Within r2SCAN and r2SCAN+rVV10, Rb2TeSe2 (Cmc21) (remark: signs depend on the cell's orientation) is found to have a r33 (ionic) of 14.9 pm/V, a r51 (ionic) of 12.8 pm/V, a r13 (ionic) of 12.2 pm/V, a r42 (ionic) of 1.42 pm/V and a r23 (ionic) of 0.05 pm/V.
NbSb₃(PO₄)₆ (R3, #146) was studied in r²SCAN, where its principal component of the electric field gradient at the niobium site equals 3.30 ×10²¹ V/m², its electric field gradient asymmetry η at the niobium nucleus equals 0.00, its size of the Nb NMR quadrupolar coupling C_Q equals 25.5 MHz and its highest-frequency Nb NQR line equals 4.25 MHz.
Within r²SCAN, NaPuO₂(CO₃) (P6₃/mmc, #194) is found to have an energy above the convex hull of 13 meV atom⁻¹, a cohesive energy E_c of 5.63 eV atom⁻¹, a ρ_calc of 5.85 g/cc and an energy of formation including the spin-orbit interaction of -2.374 eV atom⁻¹.
Sc₄RuNi₂Zn (R3̄m, #166) was studied in GGA-PBEsol, where its lowest Γ-point phonon frequency excluding acoustic modes (imaginary reported as negative) equals 92.91 cm⁻¹.
Zr2B (R-3m) was studied in PET-OMAD-S (machine-learned potential) (remark: without LO-TO splitting), where its ω_max(Γ) equals 738 cm⁻¹.
Within r2SCAN+rVV10, Rb₂CaCl₃F (Immm, #71) is found to have an effective mass of electrons of 0.45 mₑ.
MgZn₂P₂ (P3̄m1, #164) was studied in r2SCAN+rVV10, where its incompressibility equals 82 GPa.
Within LDA, Al3In2P4Sb (P1) is found to have a computed band gap of 1.40 eV.
Fe₂NiAl (Immm, #71) was studied in r²SCAN, where its ρλ along the worst axis equals 12.8 ×10⁻¹⁶ Ω m² and its current spin polarization equals 54 %.
Within r²SCAN, V4GaS8 (F-43m) is found to have a unit-cell edge length a of 9.635 Å, a ρ_calc of 3.935 g/cc, a mean distance to the closest neighbouring atom of 2.269 Å, a shortest Ga–neighbor distance in the first coordination shell of 2.274 Å and a longest Ga bond length in the first coordination shell of 2.274 Å. In the lab, it shows a = 9.665 Å (295 K, synchrotron powder X-ray diffraction).
Within r2SCAN+U shifted to the HSE06 gap, CaV2(HPO4)(PO4)2 (P21/c) is found to have a RI (long-wavelength limit) of 1.76, a clamped-ion dielectric permittivity ε(∞) of 3.10, an index of refraction at 589 nm of 1.79, an optical anisotropy Δn in the long-wavelength limit of 0.065, a Δn(589 nm) of 0.081 and an Abbe value of 23.
Within r²SCAN, LiCoN (Pnma, #62) is found to have a minimum Co–N interatomic distance of 1.84 Å and a minimum Li–N interatomic distance of 2.02 Å.
Within r²SCAN, B2 RbF is found to have a phonon free energy at 50 K of 23 meV atom⁻¹, a phonon free energy at 100 K of 17 meV atom⁻¹, a phonon free energy at 200 K of -7 meV atom⁻¹, a phonon free energy at 298 K of -44 meV atom⁻¹, a phonon free energy at 600 K of -199 meV atom⁻¹ and a phonon free energy at 1000 K of -464 meV atom⁻¹.
Ba₄Ti₁₁O₂₆ (P1, #1) was studied in r²SCAN, where its minimum Ti–O interatomic distance equals 1.68 Å and its minimum Ba–O interatomic distance equals 2.59 Å.
K2TiTe2Se (P-1) was studied in r2SCAN+rVV10, where its energy above the convex hull equals 25 meV atom⁻¹, its cohesive energy E_c equals 3.60 eV atom⁻¹, its ρ_calc equals 3.56 g/cc and its energy of formation including the spin-orbit interaction equals -1.187 eV atom⁻¹.
Mg₃Gd₂Co₂ (C2/m, #12) was studied in BEEF-vdW (remark: doubtful), where its net magnetic moment μ equals 1.94 μB/atom.
Mg₂Rh₃Ge₂ (R3m, #160) was studied in r²SCAN, where its electronic DOS at the Fermi energy equals 0.54 per eV per atom.
Fd-3m Ti2C(110) on Fm-3m RbI(110) was studied in r2SCAN+rVV10, where its minimum interfacial distance equals 2.81 Å.
Within r2SCAN+rVV10, SrLa₅P₆ (C2/m, #12) is found to have a volume-specific absorption cross-section σ_abs/V of a small sphere in H₂O (400–700 nm) of 13 μm²/μm³ and a volume-specific absorption cross-section σ_abs/V of a small sphere in H₂O (700–1350 nm) of 8.1 μm²/μm³.
Within optB88-vdW, Mo₂Re₂S₅Te₃ (P3m1, #156) is found to have a near-Fermi-level density of states (DOS, window half-width ≈ 0.4 eV) of 0.447 states/eV per atom.
MnNi₄Pt (F4̄3m, #216) was studied in r²SCAN, where its Mn-3d N(E_F) per eV per Mn atom equals 0.33, its Ni-3d N(E_F) per eV per Ni atom equals 1.06 and its Pt-5d N(E_F) per eV per Pt atom equals 0.50.
Within HSE, Ag₂Pd(SO₄)₂ (P1̄, #2) is found to have a computed band gap of 3.23 eV.
Within r²SCAN, Cᵢ× in Mg₃HfPd₄ (I4/mmm, #139) (32-atom cell) is found to have a displacement d_max of the most displaced host atom of 0.330 Å.
Fe₅Co₂ (R3̄m, #166) was studied in r²SCAN, where its interband ε_2 at 0.5 eV equals 31, its interband ε_2 at 0.75 eV equals 27, its interband ε_2 at 1 eV equals 28, its interband ε_2 at 1.25 eV equals 23, its interband ε_2 at 1.5 eV equals 21 and its interband ε_2 at 2 eV equals 18.